| Formula | Space group | System | Functional | Remark | Result |
|---|---|---|---|---|---|
| Ga$_{4}$GeSb$_{2}$Se | I-42m, #121 | holes in the valence band | HSE06+SOC | - | highest power factor over relaxation time (300 K) 6.2 ×10¹⁰ W/(m K² s); highest power factor over relaxation time (600 K) 23 ×10¹⁰ W/(m K² s); highest power factor over relaxation time (900 K) 45 ×10¹⁰ W/(m K² s) |
| C$_{8}$H$_{12}$MnN$_{10}$O$_{2}$ | Cc, #9 | - | r2SCAN+rVV10 | - | electrons per atom (filled shells, Mn 3d) 5.2; band centre from the valence band top (filled shells, Mn 3d) -1.88 eV; electrons per atom (filled shells, C 2p) 2.4; band centre from the valence band top (filled shells, C 2p) -5.91 eV; electrons per atom (filled shells, O 2p) 4.7; band centre from the valence band top (filled shells, O 2p) -4.92 eV |
| CaO$_{8}$SeZr$_{2}$ | Cmmm, #65 | - | HISS | - | bulk modulus 206 GPa |
| La2Mg3Ag2 | C2/m | - | DFT (r2SCAN) | - | energy of formation -0.19 eV per atom |
| wakefieldite (yttrium orthovanadate) | - | Y self-interstitial (Y$_{i}$), growth conditions giving the lowest defect formation energy | r2SCAN with HSE06 band edges | further charges may be stable | formation energy with Fermi level at valence band top (charge +3) -5.83 eV; formation energy with Fermi level at valence band top (charge +2) -3.08 eV |
| Cu$_{2}$Ga$_{3}$Sc$_{2}$ | Cmcm, #63 | - | DFT (r2SCAN) | - | electrons per atom (filled shells, Sc 3d) 1.8; band centre from the Fermi level (filled shells, Sc 3d) -1.67 eV; electrons per atom (filled shells, Cu 3d) 9.7; band centre from the Fermi level (filled shells, Cu 3d) -3.37 eV; electrons per atom (filled shells, Ga 4s) 1.2; band centre from the Fermi level (filled shells, Ga 4s) -6.75 eV |
| Rb$_{2}$TeO$_{4}$ (rubidium tellurate) | I-42m, #121 | - | DFT (r2SCAN) | - | volume 29.5 Å³ per atom |
| Al$_{2}$Se$_{2}$Te | I4$_{1}$md, #109 | uniaxial strain ε = -1.5% along [100] | rSCAN | - | volume 28.5 Å³ per atom |
| SrCaLaBiO6 | Pc | - | DFT (r2SCAN) | - | static permittivity 19.2 |
| Ga$_{2}$InOs | P-42$_{1}$m, #113 | temperature: 300, bands: hse06, carriers: holes, doping: 19 | AMSET without the carriers' screening of phonons (r2SCAN's bands fitted to HSE06's, with spin-orbit coupling) | - | mobility of holes at 300 K by AMSET 89 cm²/(V s); mobility of holes at 300 K by AMSET along the second-best axis 69 cm²/(V s); share of polar phonons in the pure crystal's scattering of holes at 300 K 99 %; rate at which polar phonons scatter holes in the pure crystal at 300 K 32.4 per ps; mobility with 10¹⁹ holes per cm³ at 300 K by AMSET 70 cm²/(V s); conductivity with 10¹⁹ holes per cm³ at 300 K by AMSET 112 S/cm |
| RhCoCu2Al6 | P3m1 | - | PET-OMat-S (machine-learned potential) | - | bulk modulus 118 GPa |
| 1T-HfS2 | P-3m1 | - | vdW-DF3-opt2 | - | exfoliation energy 20.7 meV/Å² |
| rutile MoO2 | P42/mnm | - | r2SCAN+U | One compound that might be among its lowest competing phases, Mo4O11 (from the Materials Project, space group Pna2_1, with 60 atoms in its primitive cell), went uncalculated, so the energy above the hull may be too low | energy above hull 0.0 meV/atom |
| MoO$_{6}$ScSr$_{2}$ | P2$_{1}$/c, #14 | - | r2SCAN+U | - | mean Bader charge (Sr) 1.63 e; mean Bader charge (Sc) 2.08 e; mean Bader charge (Mo) 2.66 e; mean Bader charge (O) -1.33 e |
| antiperovskite Ca3PbO | Pm-3m | (111) surface, ending in half a plane of O over Ca3Pb, from the bulk band edges | hybrid DFT (HSE06) | - | surface electron affinity 3.16 eV |
| Mg3PoO6 | R-3 | - | DFT (r2SCAN) | - | computed least direct gap with spin-orbit coupling 2.36 eV |
| LaCuTe2 | Pnma | (101) surface | r2SCAN+rVV10 | - | surface ionization energy 5.01 eV |
| CoIrW$_{6}$ | Pm-3, #200 | - | DFT-PBEsol | - | density of states within about 0.4 eV of the Fermi level 1.083 states/eV per atom; spin polarisation near the Fermi level -3.27 %; largest spin moment on one atom 0.472 μB |
| Ba2Rh3O9 | I23 | - | DFT (r2SCAN) | - | plasma frequency 1.06 eV; rms Fermi velocity 1.25 ×10⁵ m/s; resistivity times mean free path 61.4 ×10⁻¹⁶ Ω m²; spin polarisation of current -100 % |
| ZrHfS3Te | P3m1 | +1% biaxial strain in the (0001) plane | rVV10 | - | lowest optical phonon at the zone centre (negative if imaginary) 18.42 cm⁻¹ |
| AgAu$_{4}$Hf | C2/m, #12 | - | DFT (r2SCAN) | - | shear modulus 28.7 GPa; Young's modulus 80.7 GPa; Poisson ratio 0.40; density 16.5 g/cm³; hydrostatic bulk modulus 131 GPa; universal anisotropy index 14 |
| Hf$_{2}$O$_{5}$Sr(011) surface | Amm2, #38 | - | DFT (r2SCAN) | - | surface energy 1.15 J/m² |
| Ni$_{2}$PdS$_{4}$ | Fd-3m, #227 | - | DFT (r2SCAN) | - | mean Bader charge (Ni) 0.72 e; mean Bader charge (Pd) 0.31 e; mean Bader charge (S) -0.44 e |
| AgRa$_{6}$S$_{5}$ | Cmcm, #63 | - | r2SCAN+rVV10 | - | net moment 0.00 μB per atom |